First-principles data

In the lab, LaAg (Pm-3m) shows a volume of 26.58 Å³/atom (diffraction). According to PET-OMAD-S (machine-learned potential), LaAg [Pm-3m] has a volume of 26.7 Å³/atom.

According to GGA-PBEsol, LaAu2B2 [I4/mmm] has a resistivity times mean free path, ρλ (along c) of 12.71 10⁻¹⁶ Ω m².

At the r²SCAN+rVV10 level, TiSnF₈ [Cmmm, orthorhombic] shows a shear modulus of 48 GPa and a Young's modulus of 115 GPa.

At the r²SCAN level, CuMnCrO₄ [Imma, orthorhombic] shows a calculated least direct gap of 0.59 eV.

At the GGA-PBEsol level, Cs₂Ni₃P₂Br₂ [Fmm2, orthorhombic] (pressurized to 2 GPa) shows a calculated band gap of 1.19 eV.

According to GGA-PBE, Y₃BiTe₃ [R3m, rhombohedral] has a density of 5.76 g/cm³, an energy above competing phases of 75 meV/atom and a cohesive energy of 4.42 eV/atom.

According to G0W0@r²SCAN, CsMgH₃ [R-3m, rhombohedral] has a least direct gap by G0W0 from r2SCAN of 5.71 eV and an excess of the least direct gap over the band gap by G0W0 from r2SCAN of 0.57 eV.

At the r²SCAN level, ZrSiP₂N₆ [C2/c, monoclinic] shows a density of 4.66 g/cm³, an energy above competing phases of -11 meV/atom and a cohesive energy of 5.61 eV/atom.

According to PW91, ordered Mg₀.₅Hg₀.₅Se [P3m1, trigonal] (-1.5% axial strain in the [1-100] direction) has an energy relative to the unstrained cell of 0.829 meV/atom and a uniaxial stress, positive in tension of -0.590 GPa.

At the r²SCAN level, GaBAs₂ [R3m, rhombohedral] (-1.5% axial strain in the [0001] direction) shows an energy relative to the unstrained cell of 2.961 meV/atom and a uniaxial stress, positive in tension of -3.446 GPa.

At the G0W0@r²SCAN level, calcite-type FeBO₃ (start: r²SCAN) shows a band gap by G0W0 from r2SCAN of 3.27 eV, a least direct gap within one spin by G0W0 from r2SCAN of 3.27 eV, a splitting of the conduction edge between the spins by G0W0 from r2SCAN of 0.00 eV and a splitting of the valence edge between the spins by G0W0 from r2SCAN of 0.00 eV.

According to r²SCAN, Ca₂Ni₇ZnB₂ [R-3m, rhombohedral] has a net moment of 0.00 μB/atom.